Computed values

1. Ba2As (I4/mmm): r2SCAN+rVV10 rigidity modulus 14 GPa, modulus of elasticity 36 GPa
2. C8H17ClF2N3O2P (P-1): r2SCAN+rVV10 Vzz(P) 4.93 ×10²¹ V/m², phosphorus electric field gradient (EFG) asymmetry parameter 0.60, Vzz(Cl) 35.9 ×10²¹ V/m², chlorine electric field gradient (EFG) asymmetry parameter 0.03, absolute value of eQV_zz/h at the chlorine nucleus 70.9 MHz, highest-frequency Cl NQR line 35.4 MHz
3. K5CmMo4O16 (#10): r²SCAN nearest-neighbour bond length d(Mo–O) 1.73 angstrom, shortest Cm–O bond length 2.35 angstrom, nearest-neighbour bond length d(K–O) 2.58 angstrom
4. orthorhombic TiEu2O5, at 300 K: r²SCAN cubic force at classical thermal amplitudes (% of harmonic) 15, Γ_4ph as a percentage of Γ_total for heat-carrying phonons 4, off-diagonal contribution to lattice thermal conductivity in percent 8
5. GaSbS3 (Pnma), (001) surface, ending in S over Sb: r2SCAN+rVV10 outward shift δz of outer S atoms with respect to mid-slab -0.03 angstrom
6. GaNiCe (#189): r²SCAN 5d-projected local density of states at the Fermi level per eV per cerium atom 0.43, 4f-projected local density of states at the Fermi level per eV per cerium atom 1.11, 3d-projected local density of states at the Fermi level per eV per nickel atom 0.12, 4s-projected local density of states at the Fermi level per eV per gallium atom 0.010, 4p-projected local density of states at the Fermi level per eV per gallium atom 0.15
7. single-layer PtSe2/Cr (110): r2SCAN+rVV10 (remark: the sheet didn't stay whole) unrelaxed work of adhesion 2.24 J/m², sheet-to-surface distance 2.17 angstrom, contact work function 5.03 eV, change in E_vac after adding the 2D layer 0.0483 eV
8. Ga2CuAgSe4 (#82), hydrogen interstitial defect, in the growth that favours it most: r2SCAN with HSE06 band edges ΔHf (EF = E_VBM + Eg/2) 1.60 eV
9. V2WSi2 (P4/mbm): r²SCAN ΔHf -0.40 eV/atom
10. VMoRh2 (Cmmm): r²SCAN (remark: metallic, and in good metals electrons carry most of the heat) B/G 2.16, speed of longitudinal sound waves 6.48 km s⁻¹, transverse sound velocity 3.47 km s⁻¹, Debye sound velocity vD 3.87 km s⁻¹, Debye temperature (ΘD) 478 K, κph,min 1.3 W/(m K)
11. YCo2Ga2 (P4/nmm): r²SCAN ε2 at 3 eV excluding the intraband (Drude) term 9.6, ε2 at 5 eV excluding the intraband (Drude) term 6.2
12. LiCrO2 (Fd-3m): HSE magnitude of the largest Cr magnetic moment within atomic spheres 2.44 Bohr magnetons [expt.: LiCrO2 (R-3m): ordered moment 2.68 μB (for Cr, neutron diffraction)]
13. VHfSeTe3 (#6): r2SCAN+rVV10 average nearest-neighbor distance at the 6-coordinate V site 2.727 angstrom
14. AlCoCu2Sr2O7 (#46): r²SCAN average on-site plus induced spin moment μs per Cu 0.73 Bohr magnetons, average on-site plus induced spin moment μs per Co 3.84 Bohr magnetons
15. Tl3Ni2F7 (Cmmm): r2SCAN+U+rVV10 shifted to the HSE06 gap direct-transition absorption onset at α = 1 × 10⁴ cm⁻¹ 4.48 eV, calculated absorption onset energy minus bandgap 0.43 eV, direct-transition absorption onset at α = 10 × 10⁴ cm⁻¹ 4.81 eV, α at 589 nm (direct transitions only) 0.00 per μm, theoretical maximum power conversion efficiency of a 0.5 μm thick solar cell from direct absorption 0.0 %
16. C18S2F10 (#2): r2SCAN+rVV10 2p-projected electron count per C site in the occupied bands 2.4, carbon 2p band centre (filled states only, valence band top at zero) -6.16 eV, 3p-projected electron count per S site in the occupied bands 3.8, sulfur 3p band centre (filled states only, valence band top at zero) -4.04 eV, 2p-projected electron count per F site in the occupied bands 5.2, fluorine 2p band centre (filled states only, valence band top at zero) -6.82 eV
17. Zn8Cu5Mn (#5): r²SCAN ΔHf -0.05 eV/atom
18. CdNiC6N6 (#225): SG4 bulk modulus K 47 GPa
19. Ga4IrRhSc2 (#38): r²SCAN absorption cross section per unit volume of a small sphere in water from 400 to 700 nm 18 μm²/μm³, absorption cross section per unit volume of a small sphere in water from 700 to 1350 nm 6.0 μm²/μm³
20. Zn4TeSe3 (R3m), neutral Te vacancy, Te-rich: r2SCAN+rVV10 ΔEf 2.31 eV
21. Ir2PdSi2 (#164): WC density of states within about 0.2 eV of the Fermi energy 0.549 states/eV per atom
22. AlAuSc (#190), (11-22) facet, outermost layer AuAl, subsurface Sc: r²SCAN workfunction 4.31 eV
23. VZrC2 (#194): r²SCAN atomic volume 10.9 Å3/atom
24. Al3Ni (#62), (1 1 1) facet, no spin: r²SCAN workfunction 4.07 eV